Computed values

crystal & symmetry & case & theory & remark & result & experiment \\
\hline
CsHgSb & P6_3/mmc & - & r²SCAN+rVV10 & - & volume 39.4 Å³/atom & - \\
cinnabar-type HgSe & P3121 & - & HSE06 & - & theoretical least direct gap 1.49 eV & HgSe (F-43m): band gap = 0.0 eV (zero-gap material) \\
HgS & P6_3mc & - & r2SCAN & doubtful & shear modulus (Hill average) 13.20 GPa; Young's modulus (Hill average) 36.82 GPa; elastic constant C11 77.45 GPa; elastic constant C12 54.01 GPa; elastic constant C13 43.49 GPa; elastic constant C33 88.16 GPa & - \\
Ba3Al4Ge4 & Immm & - & r2SCAN & - & volume 25.4 Å³/atom & - \\
Be2PH & R-3m & - & diffusion Monte Carlo on cohesion (with LDA's fixed nodes) & - & cohesive energy by diffusion Monte Carlo 3.23 eV per atom & - \\
hexagonal CuFeO2 & - & - & r²SCAN+U & - & volume 11.4 Å³/atom & volume = 11.42 Å³/atom (diffraction) \\
ordered AlP0.75As0.25 & R3m & - & PBEsol & - & volume 21.1 Å³/atom & - \\
BaAlGeH & P3m1 & - & HSE06 & - & theoretical least direct gap 1.67 eV; density 4.62 g/cm³ & - \\
CsTaAs2 & I-42d & - & r²SCAN+rVV10 & - & volume 36.9 Å³/atom & - \\
half-Heusler TiNiSn & - & - & r2SCAN & - & bulk modulus 137 GPa & bulk modulus = 124.9 GPa \\
ScNiBe2 & C2/m & - & PBE & - & formation energy -0.34 eV/atom & - \\
Sr2ScVO6 & I4/m & - & r2SCAN & - & net magnetic moment 0.00 μB/atom & - \\
Hg2SO4 & C2 & - & HSE06 & - & theoretical least direct gap 3.57 eV; density 6.30 g/cm³; energy above competing phases 20 meV/atom & - \\
KIrPtAs2 & I-4m2 & no spin & r2SCAN & - & formation energy -0.46 eV/atom & - \\
NaInSBr2 & C2/c & - & r²SCAN+rVV10 & - & density 3.76 g/cm³; cohesive energy 3.14 eV/atom & - \\
ordered Hf0.5Zr0.5Os & Fm-3m & (100) surface & r2SCAN & - & surface energy 2.82 J/m2 & - \\